First-principles data

With r²SCAN, we obtain for tetragonal Co-Ir-Al compound Co₃IrAl₄ in P4/mmm an incompressibility of 200 GPa.

With r²SCAN, we obtain for the (10-11) surface of Sr6Nb7O21 in R-3 (ending in NbO2 over SrO, NbO2, SrO, NbO2 and SrO) a work function φ of 3.51 eV.

Calculations on tetragonal Hf-Ag compound HfAg in P4/nmm with r²SCAN yield an unscreened Drude ħω_p of 4.40 eV, a minimum unscreened ħω_p over polarizations of 3.81 eV, a lowest plasmon excitation energy of 11.94 eV, a solar absorptance αs (opaque) of 46 %, a daylight transmission at 10 nm thickness of 18 % and a spectral extent of optical hyperbolicity of 0.00 eV.

With r²SCAN, we obtain for B2 TiCo in Pm3̄m an elastic constant C12 of 104.5 GPa, an elastic constant C44 of 89.80 GPa, a maximum local spin moment of 1.364 Bohr magnetons, a Poisson's ratio from the Hill-averaged bulk and shear moduli of 0.270, an isotropic aggregate VP of 6.454 km/s and a vt (polycrystal) of 3.625 km/s. Experimentally, it has a C12 of 129 GPa (rectangular parallelepiped resonance) and a C44 of 68 GPa (rectangular parallelepiped resonance).

With HSE06 + spin-orbit coupling, we obtain for tetragonal BaSr₂AsN in P4/mmm a Seebeck coefficient α at 300 K without doping of -348 μV/K, a Seebeck coefficient α at 600 K without doping of -182 μV/K and a Seebeck coefficient α at 900 K without doping of -121 μV/K.

With r²SCAN+rVV10, we obtain for monoclinic mercury rhenium oxide HgReO₄ in P2₁/c a ΔHf of -1.43 eV per atom.

With r²SCAN, we obtain for monoclinic CsHSO₄ a bulk/shear modulus ratio of 2.29, a longitudinal speed of sound of 2.92 km/s, a transverse wave speed cT of 1.53 km/s, an average acoustic velocity of 1.71 km/s, a Debye temperature θD of 201 K and a minimum lattice thermal conductivity of 0.52 W m⁻¹ K⁻¹.

Calculations on Ca-site Li in monoclinic calcium aluminum phosphide Ca₃Al₂P₄ in C2/c (site 8f at 0.12 0.37 0.97, in the growth that favours it most) with r²SCAN with HSE06 band edges yield a midgap formation energy of 0.27 eV.

With r²SCAN, we obtain for FeRh4Ir4 in I4/mmm a η of the EFG at Fe of 0.00 and an EFG tensor eigenvalue Vzz for Rh of -0.81 ×10²¹ V/m².

With LDA, we obtain for triclinic Nb-V-Au compound Nb₃VAu₂ in P1̄ (remark: doubtful: it includes the strain energy of another functional's geometry) a ΔHf of -0.09 eV per atom.

With r²SCAN, we obtain for CaBi4O9 in P2/c a largest ωLO among the polar modes of 631 cm⁻¹.

Calculations on triclinic actinium nickel osmium oxide Ac₂NiOsO₈ in P1̄ with HSE yield a calculated bandgap of 1.13 eV.